| Crystal | Symmetry | System | Functional | Remark | Result | expt. |
|---|---|---|---|---|---|---|
| cubic CaYAgSn | F4̄3m | - | r2SCAN | - | shortest Ca–Ag distance 3.22 Å; shortest Ca–Sn distance 3.22 Å; shortest Y–Ag distance 3.22 Å | - |
| rhombohedral Mg₂Ni₃Cu(011̄5) slab | R3̄m | treated as non-magnetic | r2SCAN | - | surface energy per unit area 1.71 J/m² | - |
| orthorhombic Mg₄SO₃ | Amm2 | - | HSE06 | - | CBM effective mass 0.34 mₑ | - |
| trigonal Fe₅Si(0001) slab | P3̄m1 | terminated by half a layer of Si, with Fe beneath | r2SCAN | - | work function Φ 4.58 eV | - |
| tetragonal HfZrIr₂As₂ | P4̄m2 | - | r2SCAN | - | volume per atom 19.0 A^3/atom | - |
| Ti3CrSn8 | C2 | - | r2SCAN | - | shear elastic modulus 36 GPa; Young's modulus (Y) 93 GPa | - |
| triclinic Sr₂Zn₂(SO₄)₃S | P1̄ | treated as non-magnetic | r2SCAN | - | heat of formation -1.96 eV atom⁻¹ | - |
| monoclinic C₈H₁₇N₅O₅Zn | C2 | - | r2SCAN+rVV10 | - | ΔE_hull 160 meV per atom; cohesion energy 4.36 eV atom⁻¹; D_calc 1.81 g/cm^3 | - |
| orthorhombic BaPt₅Ga₂ | Immm | - | r2SCAN | - | L* 81; a* 0.00; CIELAB b* (+ yellow, − blue) -1; C*ab 1 | - |
| monoclinic ScAlO₃ | P2₁/m | - | HSE06+BSE | - | Eb (lowest direct exciton) 1.339 eV; energy of the first bright exciton 5.743 eV; real part of the complex refractive index at 589 nm with excitonic effects 1.926 | - |
| monoclinic Na₃Mg₂UTe₆ | C2/m | - | r2SCAN+rVV10 | - | one-dimensional rms displacement of Na atoms at 0 K 0.077 Å; one-dimensional rms displacement of Mg atoms at 0 K 0.069 Å; one-dimensional rms displacement of U atoms at 0 K 0.033 Å; one-dimensional rms displacement of Te atoms at 0 K 0.042 Å | - |
| orthorhombic LaPd₂Pt₂Ag | Imm2 | using the SrPd₂Pt₂Ag cell parameters | SevenNet-0 (machine-learned potential) | - | lowest q = 0 optical phonon frequency ν_opt (minus sign if imaginary) 37.24 1/cm | - |
| orthorhombic YSc₂Al | Immm | - | r2SCAN | - | interband ε2 at 3 eV 12; interband ε2 at 5 eV 6.1 | - |
| monoclinic LiZnF₄ | P2₁/c | - | r2SCAN | - | ΔE_hull 24 meV per atom; cohesion energy 3.43 eV atom⁻¹; D_calc 3.86 g/cm^3 | - |
| orthorhombic BaSrLa₂Pt₈ | Immm | using the BaSrLa₂Au₈ cell parameters | r2SCAN | - | lowest q = 0 optical phonon frequency ν_opt (minus sign if imaginary) 29.41 1/cm | - |
| orthorhombic CaScZn₁₀ | Pmmm | - | r2SCAN | - | interband ε2 at 0.5 eV 73; interband ε2 at 0.75 eV 36; interband ε2 at 1 eV 17; interband ε2 at 1.25 eV 15; interband ε2 at 1.5 eV 18; interband ε2 at 2 eV 23 | - |
| C-type Sc₂O₃ | - | - | revTPSS | - | C33 272 GPa; C44 87.5 GPa; C66 87.5 GPa | - |
| amorphous InGaZnO₄ | - | Re incorporated on the In site (Re(In)), site-to-site average | HSE06 | this method failed its lab check; a learned potential made the glass | effective U for charge state +2 0.83 eV | - |
| rhombohedral CrZr₃S₈ | R3̄m | absolute temperature 600 K | r2SCAN+rVV10 | metallic, and in good metals electrons carry most of the heat; the lattice part leaves out scattering by electrons, so may be too high | κph ∥ a 3.1 W m⁻¹ K⁻¹; LTC along the b-axis 3.1 W m⁻¹ K⁻¹; κL,c 1.1 W m⁻¹ K⁻¹ | - |
| orthorhombic ordered Ba₀.₅Ca₀.₅Pt₅ | Pmmm | - | r2SCAN | - | Bader partial charge averaged over Ba sites 1.36 e; Bader partial charge averaged over Ca sites 1.51 e; Bader partial charge averaged over Pt sites -0.29 e | - |
| monoclinic K₃PmHo₂S₆ | C2/m | - | r2SCAN+rVV10 | 4f levels left out | ΔE_hull 3 meV per atom; D_calc 4.22 g/cm^3 | - |
| cubic NiSn₂ | Fm3̄m | neutral Sn antisite on the Ni site (Sn(Ni)), 24-atom supercell, Sn-rich conditions | optB88-vdW | doubtful | defect formation enthalpy ΔHf 2.03 eV | - |
| hexagonal ErPt₃Ga₂ | P6₃/mmc | - | r2SCAN | - | bulk elastic modulus 160 GPa | - |
| monoclinic ordered In₀.₇₅Al₀.₂₅Sb | C2/m | - | r2SCAN | - | heat of formation -0.03 eV atom⁻¹ | - |
| orthorhombic HgSe | Pnma | - | r2SCAN+D3(BJ) | without LO-TO splitting | maximum zone-center phonon frequency (no LO-TO splitting) 197 1/cm | HgSe (F-43m): highest zone-centre phonon = 132 cm⁻¹ (far-infrared reflectivity) |
| trigonal (NH₄)₂CrF₆ | P3̄m1 | - | r2SCAN+U+rVV10 | - | principal EFG component Vzz at the N site 0.37 ×10²¹ V/m²; asymmetry parameter of the electric field gradient at N 0.00; N quadrupolar coupling constant CQ (absolute value) 0.183 MHz; N NQR frequency ν_NQR (highest line) 0.137 MHz; principal EFG component Vzz at the Cr site 11.1 ×10²¹ V/m²; asymmetry parameter of the electric field gradient at Cr 0.00 | - |
| Ba3Ga2Al3 | Cmcm | - | r2SCAN | - | heat of formation -0.38 eV atom⁻¹ | - |
| monoclinic BaSc₂ZrS₆ | C2/m | neutral missing S atom (V(S)) | r2SCAN+rVV10 | - | change in total cell magnetization due to one vacancy 1.2 Bohr magnetons | - |
| monoclinic HfZrVS₆ | Cm | ferromagnetic | r2SCAN+D3(BJ) | - | volume per atom 21.1 A^3/atom | - |
| CSi7 | Pmm2 | - | rSCAN | - | calculated VBM–CBM gap 0.00 eV | - |
| orthorhombic Co₃Ir₅ | Cmmm | - | r2SCAN | - | C44 206 GPa; C55 209 GPa; C66 206 GPa | - |
| O | P42/mnm | at 4 GPa | r2SCAN+D4 | - | net magnetization 1.00 μB per atom | - |